DFT results

CaScPt2Ga4 in Amm2; DFT-r2SCAN; cell volume per atom: 18 Å^3/atom
HgBr2 in Cmc21; r²SCAN+rVV10; cell volume per atom: 32 Å^3/atom; vs observed: volume = 32.73 Å³/atom (diffraction)